First-principles data

According to PBE, Cs$_2$CdTe$_2$ in No. 72 (non-spin-polarized) has a volume of 47.5 Å³ per atom. At the HSE06@PBE level, MgO in Fm-3m shows a calculated minimum direct band gap of 6.509 eV. Experiment gives it a band gap of 7.8 eV. According to r²SCAN, YPO4 in I41/a has a volumetric mass density of 4.70 g cm⁻³, a formation energy with respect to competing phases of 67 meV atom⁻¹ and a cohesive energy of 6.38 eV/atom. When YPO4 (xenotime, I41/amd) is measured, the density is 4.307 g/cm³ (298 K). At the r²SCAN level, ordered Ga$_{0.25}$Al$_{0.75}$As in No. 8 (Cm-type order, 46% pairs of dissimilar atoms) shows a calculated electronic band gap of 1.80 eV. Experimentally, Ga0.25Al0.75As (alloy, F-43m) has a band gap of 2.0 eV (300 K, indirect, Schottky barrier photoresponse). According to r2SCAN, from the optical spectrum, AgBr$_8$ in No. 12 has a conduction-electron plasma energy of 1.60 eV. At the rev-vdW-DF2 level, hexagonal InGaO$_3$ in No. 194 (-2% isotropic strain within the (0001) plane) shows an effective mass of electrons of 0.20 m_e. According to r2SCAN+rVV10, CsPCl$_6$ in No. 15 has a calculated electronic band gap of 2.29 eV. At the r2SCAN+rVV10 level, KYb$_3$Si$_5$ in No. 63 shows a volume of 22.3 Å³ per atom. According to r2SCAN+rVV10, Zr$_2$ReRh in No. 225 has a volumetric mass density of 11.16 g cm⁻³, a formation energy with respect to competing phases of 38 meV atom⁻¹, a cohesive energy of 7.05 eV/atom and a D(E$_F$) of 0.26 per eV per atom. According to r2SCAN+rVV10, with polar phonons by Feynman's polaron, Li$_2$CdI$_4$ in No. 121 has a Fröhlich polaron mass for electrons of 0.531 m_e. At the r²SCAN level, LuYH$_4$ in No. 123 shows a volumetric mass density of 6.72 g cm⁻³, a cohesive energy of 3.74 eV/atom and a D(E$_F$) of 0.20 per eV per atom. According to r2SCAN+rVV10, Cd2SeCl2 in P-3m1 has an energy separation between the highest and second-highest valence bands at the VBM k-point of 0.00 eV, a minimum interband spacing to the next-higher band over near-edge electron states of 2.93 eV, a minimum splitting between the top two valence bands near the VBM of 0.00 eV, an absolute CBM offset between spin channels of 0.00 eV, an energy separation between the VBM and the opposite-spin valence band edge of 0.00 eV and an electron effective mass averaged in the layer plane of 0.27 m_e. At the the RPA on formation and cohesion (on PBEsol's orbitals) level, YPtGe in No. 187 shows a formation energy from exact exchange plus RPA correlation (EXX+RPA) of -1.15 eV/atom. At the LDA level, a neutral native Sn interstitial in Cu$_2$CoSnS$_4$ in No. 121 (supercell size: 32 atoms) (remark: doubtful: the moment doesn't fit the electron count, so bands are partly filled on this k-mesh) shows a total spin moment per cell of 2.216 μB and a maximum site-projected spin moment of 1.559 μB. According to r2SCAN+rVV10, SrZrSe3 in Pnma has a volume of 25.8 Å³ per atom. At the r²SCAN level, Sr$_2$Hf(CN$_2$)$_4$ in No. 12 shows a formation energy from the elements of -0.82 eV/atom.